Simulation summary

cesium neodymium promethium sulfide Cs$_3$NdPm$_2$S$_6$ [C2/m, No. 12] | r²SCAN+rVV10 (remark: 4f levels left out) | energy above hull (E$_{hull}$): 3 meV atom⁻¹ | crystal density: 4.65 g/cm^3
InTe (indium monotelluride) [C2/m, No. 12] | r²SCAN+rVV10 | energy above hull (E$_{hull}$): 6 meV atom⁻¹ | E$_{coh}$ per atom: 3.01 eV per atom | crystal density: 5.67 g/cm^3 | formation energy with SOC: -0.429 eV per atom [measured: InTe (I4/mcm): formation enthalpy = -71.2 kJ/mol (298.15 K, direct synthesis in a calorimetric bomb); InTe (tetragonal, I4/mcm): density = 6.29 g/cm³]
sodium copper fluoride NaCu$_3$F$_7$ [C2/c, No. 15] | r²SCAN+U | energy above hull (E$_{hull}$): 4 meV atom⁻¹ | crystal density: 4.42 g/cm^3
Cl3 H6 N2 Sc1 [P-1, No. 2] | r²SCAN+rVV10 | energy above hull (E$_{hull}$): 0.0 meV atom⁻¹ | E$_{coh}$ per atom: 3.82 eV per atom | crystal density: 1.95 g/cm^3
yttrium chromium tungsten oxide YCrWO$_6$ [P-31c, No. 163] | r²SCAN+U | energy above hull (E$_{hull}$): 36 meV atom⁻¹ | crystal density: 6.38 g/cm^3
As1 Ce1 N1 Sn1 [R-3m, No. 166] | r²SCAN+rVV10 | energy above hull (E$_{hull}$): 0.0 meV atom⁻¹ | E$_{coh}$ per atom: 4.98 eV per atom | crystal density: 6.58 g/cm^3 | formation energy with SOC: -1.061 eV per atom
lithium promethium telluride LiPmTe$_2$ [R-3m, No. 166] | r²SCAN+rVV10 (remark: 4f levels left out) | energy above hull (E$_{hull}$): 0.0 meV atom⁻¹ | crystal density: 5.68 g/cm^3 | formation energy with SOC: -1.517 eV per atom
Rb3AcSb2O6 [P-3m1] | r2SCAN | energy above hull (E$_{hull}$): 0.0 meV atom⁻¹ | E$_{coh}$ per atom: 4.45 eV per atom | crystal density: 5.12 g/cm^3 | formation energy with SOC: -2.122 eV per atom
LiLa2FeO6 [R-3] | r²SCAN+U | energy above hull (E$_{hull}$): 0.0 meV atom⁻¹ | crystal density: 6.43 g/cm^3
Na$_2$SO$_3$ (sodium sulfite) [P-3, No. 147] | r2SCAN | energy above hull (E$_{hull}$): 69 meV atom⁻¹ | E$_{coh}$ per atom: 4.08 eV per atom | crystal density: 2.69 g/cm^3 [measured: cohesive energy = 2364 kJ/mol (298 K), density = 2.633 g/cm³ (288 K)]
cesium praseodymium neodymium selenide Cs$_3$Pr$_2$NdSe$_6$ [C2/m, No. 12] | r²SCAN+rVV10 (remark: 4f levels left out) | energy above hull (E$_{hull}$): 2 meV atom⁻¹ | crystal density: 5.20 g/cm^3
Ac1 B1 N2 [P-1, No. 2] | r2SCAN | energy above hull (E$_{hull}$): 0.0 meV atom⁻¹ | E$_{coh}$ per atom: 6.32 eV per atom | crystal density: 7.90 g/cm^3 | formation energy with SOC: -1.491 eV per atom
francium osmium chloride FrOsCl$_6$ [C2/c, No. 15] | r²SCAN+rVV10 | energy above hull (E$_{hull}$): 0.0 meV atom⁻¹ | crystal density: 4.61 g/cm^3 | formation energy with SOC: -1.182 eV per atom
Cl3 N1 Tm2 [C2/m, No. 12] | r²SCAN+rVV10 (remark: 4f levels left out) | energy above hull (E$_{hull}$): 0.0 meV atom⁻¹ | crystal density: 5.99 g/cm^3
Mn1 Na4 O6 Te1 [C2, No. 5] | r²SCAN+U | energy above hull (E$_{hull}$): 9 meV atom⁻¹ | crystal density: 4.33 g/cm^3 | formation energy with SOC: -1.832 eV per atom
copper chromium hafnium sulfide CuCrHfS$_4$ [P2, No. 3] | r2SCAN | energy above hull (E$_{hull}$): 81 meV atom⁻¹ | E$_{coh}$ per atom: 4.82 eV per atom | crystal density: 5.41 g/cm^3 | formation energy with SOC: -1.171 eV per atom
Cs6WCl12 [R-3] | r²SCAN+rVV10 | energy above hull (E$_{hull}$): 111 meV atom⁻¹ | E$_{coh}$ per atom: 3.30 eV per atom | crystal density: 2.80 g/cm^3 | formation energy with SOC: -1.778 eV per atom
Br1 Cl1 H1 Pr1 [R3m, No. 160] | r²SCAN+rVV10 (remark: 4f levels left out) | energy above hull (E$_{hull}$): 1 meV atom⁻¹ | crystal density: 4.60 g/cm^3
gadolinium lutetium oxide Gd$_3$Lu$_{13}$O$_{24}$ [C2, No. 5] | r2SCAN | energy above hull (E$_{hull}$): 6 meV atom⁻¹ | E$_{coh}$ per atom: 7.24 eV per atom | crystal density: 9.13 g/cm^3
RbLaF4 [Pnma] | r2SCAN | energy above hull (E$_{hull}$): 0.0 meV atom⁻¹ | E$_{coh}$ per atom: 5.37 eV per atom | crystal density: 4.96 g/cm^3
barium plutonium oxide Ba$_2$Pu$_2$O$_7$ [Imma, No. 74] | r²SCAN+U | energy above hull (E$_{hull}$): 7 meV atom⁻¹ | crystal density: 7.78 g/cm^3
Ag2 Cs3 H1 O14 P4 [P-1, No. 2] | r2SCAN | energy above hull (E$_{hull}$): 7 meV atom⁻¹ | E$_{coh}$ per atom: 4.63 eV per atom | crystal density: 3.91 g/cm^3
F1 Fe1 Nb1 O3 [P2$_1$/m, No. 11] | r²SCAN+U | energy above hull (E$_{hull}$): 26 meV atom⁻¹ | crystal density: 4.78 g/cm^3
C$_8$H$_7$CdFO$_6$ [P-1, No. 2] | r²SCAN+rVV10 | energy above hull (E$_{hull}$): 173 meV atom⁻¹ | E$_{coh}$ per atom: 4.97 eV per atom | crystal density: 2.43 g/cm^3